- Ag2 Ge1 S2 Se1 (Cc): r2SCAN compression modulus 53 GPa
- Au9 N16 Ti24 (Cm): r2SCAN compression modulus 199 GPa
- Al4 Ga1 V4 (I4/mmm): r2SCAN compression modulus 110 GPa
- Ca1 Cu1 O2 (Cmmm): r2SCAN+U compression modulus 127 GPa; vs experiment: Ca1 Cu1 O2 (P4/mmm): bulk modulus 96 GPa
- C<sub>18</sub>H<sub>46</sub>Cl<sub>2</sub>N<sub>2</sub>O<sub>2</sub>Si<sub>2</sub> (P-1): r2SCAN+rVV10 compression modulus 12 GPa
- Ba3Np2O7 (I4/mmm): r2SCAN compression modulus 109 GPa
- Ca8P5Br (I-4): r2SCAN compression modulus 48 GPa
- Se5 Sr6 Te1 (C2/m): r2SCAN+rVV10 compression modulus 45 GPa
- Ag1 Cu2 S4 Ta1 (P-42m): r2SCAN compression modulus 35 GPa
- MnWO4 (P2/c): BLYP compression modulus 109 GPa; vs experiment: bulk modulus 131 GPa (single crystal, high-pressure single-crystal diffraction of Macavei and Schulz)
- NbRu5Al4 (P4/mmm): PBEsol compression modulus 224 GPa
- AuGeSe3 (C2/m): r2SCAN+rVV10 compression modulus 30 GPa
- Ga2 Pd9 Zr1 (P4/mmm): r2SCAN compression modulus 176 GPa
- ZnAl3SiN5 (Cm): r2SCAN compression modulus 208 GPa
- SrNi3 (R-3m): r2SCAN compression modulus 77 GPa
- ordered Cd<sub>2</sub>Ta<sub>0.5</sub>Nb<sub>0.5</sub>N<sub>3</sub> (C2): HSE06 compression modulus 123 GPa